Computed values

PbCo<sub>2</sub>(AsO<sub>4</sub>)<sub>2</sub> (R-3, no. 148) by HSE => calculated band-gap energy 3.86 eV
Sc<sub>6</sub>PdC<sub>4</sub> (Cmcm, no. 63) by r²SCAN => calculated band-gap energy 0.00 eV
Na<sub>3</sub>SeH (Pm-3m, no. 221) by r²SCANh => calculated band-gap energy 4.19 eV
BaGaAlSe<sub>4</sub> (P4/nbm, no. 125) by HSE => calculated band-gap energy 2.91 eV
C9H16BNS (#9) by r²SCAN+rVV10 => calculated band-gap energy 3.49 eV
Ag<sub>2</sub>NiRhO<sub>4</sub> (P2/m, no. 10) by r²SCAN+U => calculated band-gap energy 0.00 eV
Ti<sub>4</sub>MnBi<sub>2</sub> (I4/mcm, no. 140) by r²SCAN => calculated band-gap energy 0.00 eV [lab value: band gap = 0 eV (a metal, no gap)]
GaBP<sub>2</sub> (P3m1, no. 156) by evGW0@r²SCAN => calculated band-gap energy 1.04 eV